First-principles data

1. ZrNi$_{15}$Si$_4$ (space group P4/mmm): r²SCAN EFG tensor eigenvalue V$_{zz}$ for Zr 1.47 ×10²¹ V/m², asymmetry parameter of the electric field gradient at Zr 0.00, magnitude of the Zr quadrupole coupling constant 6.26 MHz, highest Zr NQR frequency 1.88 MHz
2. Ruddlesden–Popper Sr$_3$Ti$_2$O$_7$, -0.8% biaxial strain in the (001) plane: PBEsol frequency of the lowest Γ-point optical mode (negative values denote imaginary frequencies) 89.19 cm⁻¹, one-third of the trace of the high-frequency dielectric tensor 5.450, directionally averaged long-wavelength refractive index 2.335, optical birefringence (extraordinary minus ordinary) -0.069; vs measured: unstrained Sr3Ti2O7 (I4/mmm): electronic permittivity = 4.7 (powder, infrared reflectivity fit)
3. La$_4$O$_3$Br$_4$ (space group Pmm2): HSE06 calculated band-gap energy 1.22 eV
4. MgRu2Si2 (space group I4/mmm): r²SCAN V/N 15.7 Å³ per atom
5. Rb$_3$SmTb$_2$S$_6$ (space group C2/m): r2SCAN+rVV10 (remark: 4f levels left out) calculated band-gap energy 2.56 eV
6. Cd$_3$As$_2$ (cadmium arsenide) (space group I4$_1$/acd): PBE0 calculated smallest direct gap 0.53 eV; vs measured: optical gap = 0.08 eV (5 K, infrared reflectivity)
7. Ca$_2$TeIBr (space group R3m): r2SCAN+rVV10 V/N 34.6 Å³ per atom
8. Hf3PtS2Se6 (space group P2/m): HSE06+D3 calculated E$_g$^dir 0.926 eV
9. β-gallium(III) oxide, -2.4% uniaxial strain along [100], other dimensions held: vdW-DF2 strain energy 4.585 meV/atom, uniaxial normal stress (compression negative) -4.994 GPa
10. rock-salt europium selenide: optB86b-vdW spin magnetic moment of Eu 6.75 Bohr magnetons; vs measured: ordered moment = 6.96 μB (NaCl type, for Eu, extrapolated to 0 K)
11. MgIrIn (space group Fddd): r²SCAN PDOS(E$_F$) of iridium 5d orbitals per eV per atom of Ir 0.49, PDOS(E$_F$) of indium 5s orbitals per eV per atom of In 0.038, PDOS(E$_F$) of indium 5p orbitals per eV per atom of In 0.35
12. Y$_6$Zn$_2$In (space group Immm): r²SCAN Zn–Zn nearest-neighbor distance 2.50 Å, distance between the nearest yttrium and zinc atoms 2.86 Å, distance between the nearest yttrium and indium atoms 3.16 Å
13. SrIrP (space group P2$_1$3): r2SCAN+rVV10 net magnetization 0.00 Bohr magnetons per atom
14. LiGaTiSiO$_6$ (space group Cm): PBEsol heat of formation -2.53 eV atom⁻¹
15. CsGd$_2$CuS$_4$ (space group Cmcm), 155Gd Mössbauer resonance: r2SCAN+rVV10 Gd Mössbauer isomer shift with respect to a source in SmPd$_3$ 0.55 mm/s, nuclear quadrupole coupling constant of gadolinium 1.13 mm/s, EFG tensor eigenvalue V$_{zz}$ for Gd 2.58 ×10²¹ V/m², asymmetry parameter of the electric field gradient at Gd 0.02
16. alpha-As2Te3 (space group C2/m), interstitial H, in the growth that favours it most: r2SCAN+rVV10 with HSE06 band edges formation energy at the VBM for charge state -1 2.15 eV